Computed values

r2SCAN+SOC predicts that TiTaWRu3 (P3m1, No. 156) has a calculated band gap of 0.0 eV. HSE06 hybrid DFT predicts that LaNiP (P63/mmc, No. 194) has a calculated band gap of 0.0 eV. HSE06 hybrid DFT gives CaSn2P2 (P63/mmc) a calculated band gap of 0.8 eV. HSE06 hybrid DFT predicts that KLaSiSe4 (P21, No. 4) has a calculated band gap of 3.0 eV. HSE06 hybrid DFT predicts that CdHgSeTe (I212121, No. 24) has a calculated band gap of 0.6 eV. HSE06 hybrid DFT predicts that BaZrN2 (P4/nmm, No. 129) has a calculated band gap of 2.1 eV. In the lab, it shows a band gap of 1.97 eV (polycrystal, optical absorption edge). r2SCAN+U predicts that Cr4Si2O7Cl2 (Pc, No. 7) has a calculated band gap of 1.9 eV. r2SCAN meta-GGA gives CsBeH3 (C2/m) a calculated band gap of 4.5 eV. DD-RSH-CAM gives hexagonal promethium(III) oxide (remark: 4f levels left out) a calculated band gap of 6.2 eV. r2SCAN meta-GGA predicts that Hf3SnN (Cmcm, No. 63) has a calculated band gap of 0.0 eV. HSE06 hybrid DFT predicts that CrHfTiO6 (P42nm, No. 102) has a calculated band gap of 1.7 eV. HSE06 hybrid DFT predicts that Ag2InSbSe4 (Ama2, No. 40) has a calculated band gap of 1.7 eV. BEEF-vdW gives the (1 0 0) Ti2TaAl9 surface (C2/m, No. 12) (film 20.5 angstroms in thickness) a calculated band gap of 0.0 eV. HSE06 hybrid DFT predicts that Sr3(PO4)2 (Cmce) has a calculated band gap of 6.5 eV. r2SCAN+U predicts that NaLaFeWO6 (P21, No. 4) has a calculated band gap of 2.0 eV. HSE06 hybrid DFT predicts that a randomly substituted solid solution of W0.881Mo0.119S2 (P63/mmc, No. 194) has a calculated band gap of 1.6 eV. r2SCAN meta-GGA gives Ta8Mo (I4/mmm, No. 139) a calculated band gap of 0.0 eV. GW (G₀W₀@PBEsol) predicts that In4SiS4 (Cc, No. 9) (uniaxially strained by -2% along [010]) has a calculated band gap of 0.9 eV. GW (G₀W₀@PBEsol) predicts that MgCN2 (magnesium cyanamide) (R-3m, No. 166) (under biaxial strain of +2% in the (0001) plane) has a calculated band gap of 6.1 eV. r2SCAN meta-GGA predicts that Ag7AlF12 (P-1, No. 2) has a calculated band gap of 0.3 eV. DD-r2SCANH predicts that MgRh2S4 (Fd-3m, No. 227) has a calculated band gap of 1.8 eV. ωB97X predicts that Mg3BeSeTe3 (Pmm2) has a calculated band gap of 7.2 eV. GGA-PBEsol gives B4PAsSb2 (Pmm2) (remark: doubtful: the gap is so narrow that the bands may be crossed or inverted) a calculated band gap of 0.1 eV. r2SCAN meta-GGA gives Sc16CrAl47 (I4/mmm, No. 139) a calculated band gap of 0.0 eV. r2SCAN meta-GGA predicts that Pa2AsN2 (P-3m1) has a calculated band gap of 0.0 eV. HSE06+D3(BJ) gives W3TaS6Te2 (Imm2, No. 44) a calculated band gap of 0.0 eV. r2SCAN+rVV10 predicts that C19H14F6N2 (P-1, No. 2) (pressurized to 0.5 GPa) has a calculated band gap of 1.9 eV. GLLB-SC gives ScBiS3 (P21/m, No. 11) a calculated band gap of 2.4 eV. evGW0@r2SCAN predicts that Ca3Cu2Cd2P4 (P-3m1, No. 164) has a calculated band gap of 1.0 eV. HISS+SOC predicts that NaCl-type hafnium carbide has a calculated band gap of 0.0 eV. HSE06 hybrid DFT gives Ge3S2Se4 (P-3m1, No. 164) (remark: doubtful) a calculated band gap of 0.3 eV. HISS+SOC predicts that a (100) slab of Ba2As (t ≈ 10 Å, outermost Ba atoms replaced with Sr) has a calculated band gap of 0.0 eV.